Computed values

Crystal; Symmetry; Case; Method; Remark; Result; experimental value
ScPt7P2; I4/mmm, No. 139; -; DFT (r2SCAN); -; "EFG tensor eigenvalue Vzz for Sc -0.05 ×10²¹ V/m²; asymmetry parameter η of the Sc EFG tensor 0.00; modulus of the scandium nuclear quadrupole coupling e²Qq/h 0.244 MHz; highest NQR transition frequency for Sc 0.052 MHz; EFG tensor eigenvalue Vzz for P 0.58 ×10²¹ V/m²; asymmetry parameter η of the P EFG tensor 0.00"; -
LaV2Al20; Fd-3m, No. 227; -; DFT (r2SCAN); -; "EFG tensor eigenvalue Vzz for La 0.00 ×10²¹ V/m²; EFG tensor eigenvalue Vzz for V -2.13 ×10²¹ V/m²; asymmetry parameter η of the V EFG tensor 0.00; modulus of the vanadium nuclear quadrupole coupling e²Qq/h 2.67 MHz; highest NQR transition frequency for V 0.573 MHz"; -
As8Te3; R-3m; -; r²SCAN+D4; -; "shear modulus G 25 GPa; E-modulus 61 GPa"; -
CaLa4Te5; I4/mmm, No. 139; -; r²SCAN+rVV10; -; "absorption cross section per unit volume of a small sphere in water from 400 to 700 nm 14 μm²/μm³; absorption cross section per unit volume of a small sphere in water from 700 to 1350 nm 25 μm²/μm³"; -
Rb2Sn2O3; R-3m; electrons; r²SCAN + SOC; -; "maximum PF/τ at 300 K 4.2 ×10¹⁰ W/(m K² s); maximum PF/τ at 600 K 15 ×10¹⁰ W/(m K² s); maximum PF/τ at 900 K 30 ×10¹⁰ W/(m K² s)"; -
Cs2Y2UTe6; C2/m, No. 12; -; r²SCAN+rVV10; -; energy offset ΔE to the next same-spin valence band 0.00 eV; -
boron monosulfide; P-3m1, No. 164; -; HSE06+D3(BJ); -; computed bandgap 3.02 eV; BS (rhombohedral layered r-BS, R-3m): band gap = 3.1 eV (powder, 300 K, UV-visible absorption spectroscopy)
amorphous TiO2; -; Y on Ti's site, mean over sites, Fermi level at the valence band's top, against hcp Y and ω-Ti; DFT (r2SCAN); "the same calculation in HSE06 failed its lab check; a learned potential made the glass"; "ΔEf (charge state 0) 1.20 eV; ΔEf (charge state -1) 1.65 eV"; -
orthorhombic YGe3(001) covered by tetragonal yttrium tetraboride (100); -; -; r²SCAN+rVV10; -; "work of separation W_sep 2.21 J/m²; closest atomic contact across the interface 2.07 Å; work function difference (YB4 minus YGe3) -0.33 eV"; -
YSc2Cu9; R-3m, No. 166; -; DFT (r2SCAN); -; "EFG tensor eigenvalue Vzz for Y 5.83 ×10²¹ V/m²; asymmetry parameter η of the Y EFG tensor 0.00"; -
SrSb; P-62m, No. 189; -; r²SCAN+rVV10; -; "average Bader charge of Sr 1.41 e; average Bader charge of Sb -1.41 e"; -
BiAlSe; P21/m, No. 11; -; r²SCAN+rVV10; -; "electron effective mass parallel to the layers 0.48 m₀; m*_DOS (electrons) 1.5 m₀; NC (300 K) 4.7e+19 cm^-3; CB1–CB2 separation 0.99 eV; hole effective mass 0.21 m₀; in-plane hole effective mass 0.14 m₀"; -
C12H12AgNO3S; P21; -; r²SCAN+rVV10; -; "EFG tensor eigenvalue Vzz for S 1.58 ×10²¹ V/m²; asymmetry parameter η of the S EFG tensor 0.83; modulus of the sulfur nuclear quadrupole coupling e²Qq/h 2.66 MHz; highest NQR transition frequency for S 1.48 MHz"; -
YbCuGa3; C2/m; -; DFT (r2SCAN); -; resistivity–mean free path product along the worst axis 13.5 ×10⁻¹⁶ Ω m²; -
RhPS; P213, No. 198; -; DFT (r2SCAN); -; "average self-force constant of Rh 304 N/m; average self-force constant of P 261 N/m; average self-force constant of S 228 N/m"; -
Pt9Ga2Sn; P4/mmm; -; DFT (r2SCAN); -; "ε′(633 nm) 9.7; ε2 at 633 nm 50"; -
TbAgTe2; P-421m, No. 113; -; hybrid DFT (HSE06); -; "high-frequency dielectric constant ε∞ 9.28; refractive index n 3.05; Δn 0.130; sub-bandgap reflectance 0.256; electronic polarizability 20.5 Å³ per formula unit"; -
hexagonal lanthanum fluoride selenide (10-12) covered by cubic strontium fluoride (111), lattice match 2; -; -; r²SCAN+rVV10; -; "work of separation W_sep 0.795 J/m²; closest atomic contact across the interface 2.35 Å; interface dipole barrier -0.468 eV"; -
cubic lithium antimonide (100) covered by cubic titanium nitride (100), lattice match 3; -; -; r²SCAN+rVV10; this method failed a lab check: work of separation; work of separation W_sep 0.936 J/m²; -
Mg2AgAlSe4; I-42m, No. 121; (001)-plane biaxial strain: +0.8%; hybrid DFT (HSE06); -; "computed Eg (direct) 2.892 eV; energy relative to the unstrained structure 0.498 meV atom⁻¹; half-trace of the in-plane stress tensor (compression negative) 0.392 GPa"; -
o'-phosphorus pentoxide; -; O vacancy (V_O), 8d (0.13, 0.0, 0.29), at the defect's most favourable chemical potentials; r²SCAN+rVV10 with HSE06 band edges; -; "energy of formation for net charge +2 with the electron chemical potential at the VBM -3.87 eV; energy of formation for net charge 0 with the electron chemical potential at the VBM 1.67 eV; energy of formation for net charge -1 with the electron chemical potential at the VBM 6.78 eV; energy of formation for net charge -2 with the electron chemical potential at the VBM 11.92 eV"; -
YbCrF5; C2/c; -; r²SCAN+U; -; "average Bader charge of Yb 2.03 e; average Bader charge of Cr 1.89 e; average Bader charge of F -0.78 e"; -
Tm4S3; R-3m; -; r²SCAN+rVV10; 4f moments left out; magnetic moment per atom 0.00 μ_B/atom; -
Ag4Zn3Ga; P4/mmm, No. 123; -; DFT (r2SCAN); -; "lightness (L*) 89; a* 4; b* value 1; CIE 1976 a,b chroma 4"; -
PdFeCoNi; Pmmm, No. 47; at a pressure of 3 GPa; DFT (PBEsol); doubtful: the run may have ended in a false, metastable or unconverged electronic or spin state; "N(E) within ~0.4 eV of EF 1.351 states/eV per atom; spin polarisation near the Fermi level -26.57 %; max. atomic spin moment ms 2.849 μB"; -
Sc7GaS5; Cmcm; -; DFT (r2SCAN); -; ΔEf -1.76 eV atom⁻¹; -
Ti2AuAl3; R-3m, No. 166; -; DFT (r2SCAN); -; "modulus of the aluminum nuclear quadrupole coupling e²Qq/h 1.23 MHz; highest NQR transition frequency for Al 0.342 MHz"; -
Sr6ZrO8; Fm-3m, No. 225; -; r²SCAN, harmonic; -; "highest phonon frequency calculated with r2SCAN 571 cm^-1; lowest r2SCAN vibrational frequency among modes that double the unit cell (negative for an imaginary mode) 69 cm^-1; ratio of upper to lower edge energy of the lowest-energy phonon gap with the r2SCAN meta-GGA (taken as 1 if gapless) 1.08; CV per unit volume at 298 K (r²SCAN, harmonic) 2.055 MJ/(m³·K)"; -
K3PtIn3O8; R-3m; -; DFT (r2SCAN); -; "EFG tensor eigenvalue Vzz for K -5.00 ×10²¹ V/m²; asymmetry parameter η of the K EFG tensor 0.19; modulus of the potassium nuclear quadrupole coupling e²Qq/h 7.29 MHz; highest NQR transition frequency for K 3.67 MHz; EFG tensor eigenvalue Vzz for In 10.0 ×10²¹ V/m²; asymmetry parameter η of the In EFG tensor 0.12"; -
TiTa2Ir; Ama2, No. 40; -; DFT (r2SCAN); -; bulk modulus B0 234 GPa; -
PdPtZn2; Fm-3m, No. 225; -; DFT (r2SCAN); -; "ε2 at 0.5 eV excluding the intraband (Drude) term 63; ε2 at 0.75 eV excluding the intraband (Drude) term 30; ε2 at 1 eV excluding the intraband (Drude) term 13; ε2 at 1.25 eV excluding the intraband (Drude) term 8.9; ε2 at 1.5 eV excluding the intraband (Drude) term 8.4; ε2 at 2 eV excluding the intraband (Drude) term 9.9"; -
In0.5Al0.375Ga0.125As–indium phosphide heterointerface, strained to InP (110); -; -; HSE06 + SOC; -; "ΔEc (InP relative to In0.5Al0.375Ga0.125As) -0.052 eV; ΔEv (In0.5Al0.375Ga0.125As relative to InP) 0.253 eV; computed energy gap of In0.5Al0.375Ga0.125As 1.183 eV; computed energy gap of InP 1.384 eV"; -